Computed values

| Compound | Symmetry | Case | Method | Computed band gap [eV] | observed |
|---|---|---|---|---|---|
| cadmium(II) sulfide | R3m, #160 | - | hybrid DFT (HSE06) | 2.2 | CdS (P63mc): band gap 2.5 eV (298 K) |
| Pd2B | Pnnm, #58 | biaxial ε∥ = -2.4%, (100) plane | SCAN | 0.0 | - |
| ScCuO2 | P-42_1m, #113 | - | DFT (r2SCAN) | 1.1 | ScCuO2 (phase not stated): optical gap 3.3 eV |
| CuGe2Sb3 | Imm2, #44 | - | DFT-PBEsol | 0.0 | - |
| KMgBO3 | P2_13, #198 | - | r2SCAN+rVV10 | 5.1 | - |
| RuOF2 | P6/mmm, #191 | - | DFT (r2SCAN) | 0.8 | - |
| AlB2P3 | P3m1, #156 | P = 2.5 GPa | DFT (r2SCAN) | 0.2 | - |
| Lu2RuNi3 | R-3m, #166 | biaxial ε∥ = -3.6%, (10-10) plane | r2SCAN+rVV10+SOC | 0.0 | - |
| NaGdTiMoO6 | P2_1, #4 | - | r2SCAN+U | 0.9 | - |
| (NH4)2Cu2P6O18·8H2O | P-1, #2 | - | hybrid DFT (HSE06) | 4.5 | - |
| Ca2V3O8 | C2/m, #12 | - | hybrid DFT (HSE06) | 2.4 | - |
| magnesium dioxide | Pbca, #61 | - | DFT (r2SCAN) | 4.3 | MgO2 (Pa-3): optical gap 4.41 eV (nanostructure, UV-Vis absorption) |
| Li2CaTa2O7 | Cmcm, #63 | - | DFT (r2SCAN) | 3.1 | - |
| RbAgO2 | Cmcm, #63 | - | hybrid DFT (HSE06) | 2.7 | - |
| Hf6NiGa2 | P-62m, #189 | - | DFT (r2SCAN) | 0.0 | - |
| UOSeI | R3m | - | hybrid DFT (HSE06) | 0.7 | - |
| Zr2FeIn | P4/mmm, #123 | - | DFT (LDA) | 0.0 | - |
| ordered Mg0.5Zn0.5Hf0.5Zr0.5 | P4mm, #99 | - | DFT-PBEsol | 0.0 | - |
| Ti4RuAu | P4/mmm, #123 | - | DFT (r2SCAN) | 0.0 | - |
| InSnSb(11-20) slab | P6_3mc, #186 | film thickness 8.5 Å | HISS | 0.0 | - |
| NiGaAs | P4/nmm, #129 | - | DFT-PBEsol | 0.0 | - |
| ordered Rb0.5K0.5CuC2 | P-4m2, #115 | m/n superlattice, m = 1, n = 1 | hybrid DFT (HSE06) | 3.3 | - |
| In3Al2N3Sb2 | R3m, #160 | - | DFT (LDA) | 0.0 | - |
| BeZnTe2 | Pm | Pm order with 58% unlike pairs | HSEsol | 2.5 | - |